Within r²SCAN+rVV10, Au2Rb5OCl (Immm) is found to have a DOS effective mass m_d* of the conduction band of 1.8 mₑ, an effective density of states in the conduction band at room temperature of 6.3e+19 cm^-3, an energy offset of the second conduction band from the first of 0.03 eV, a hole eff. mass of 1.3 mₑ, a valence band DOS mass of 6.9 mₑ and a 300 K effective density of valence-band states N_V of 4.5e+20 cm^-3. Within r²SCAN, KAuI4O12 (C2) (300 K) is found to have a lattice contribution to the thermal conductivity of 0.82 W/(m·K), a lattice thermal conductivity κ_l in the absence of isotopic disorder of 0.82 W/(m·K), a phonon thermal conductivity κ_ph in grains of size 100 nm of 0.74 W/(m·K), a lattice contribution to the thermal diffusivity of 0.41 mm²/s, a C_V/V of 1.99 MJ/(m³ K) and a heat-capacity-weighted relative anharmonic linewidth (% of phonon frequency) of 4.4. the Rh-Cu-Zn compound Rh2CuZn6 (C2/m) was studied in r²SCAN, where its cell volume per atom equals 13.4 A^3/atom. AgBa6Sb2I3 (C2/m) was studied in r²SCAN+rVV10, where its E above hull equals 51 meV per atom, its E_coh equals 3.58 eV/atom, its density equals 4.95 g/cm^3 and its heat of formation with spin-orbit effects included equals -1.372 eV/atom. LaY2Mg3 (P4/mmm) was studied in r²SCAN, where its small-sphere absorption in water over the 400–700 nm range equals 20 μm²/μm³ and its small-sphere absorption in water over the 700–1350 nm range equals 5.7 μm²/μm³. Within vdW-DF3-opt2, the Pt-Cu compound PtCu2 (C2/m) is found to have a cell volume per atom of 12.9 A^3/atom. Within TPSSh, Lu2C3N6 (R32) is found to have a cell volume per atom of 14.7 A^3/atom. In the lab, it shows a volume of 15.16 Å³/atom (293 K, diffraction). yttrium cobalt gallium germanide (Y2CoGa4Ge2) (I4/mmm) was studied in r²SCAN, where its Ga 4p electron count per atom (filled states) equals 2.0, its occupied Ga 4p band center relative to the Fermi level equals -4.17 eV, its Ge 4s electron count per atom (filled states) equals 1.3, its occupied Ge 4s band center relative to the Fermi level equals -8.63 eV, its Ge 4p electron count per atom (filled states) equals 2.9 and its occupied Ge 4p band center relative to the Fermi level equals -2.77 eV.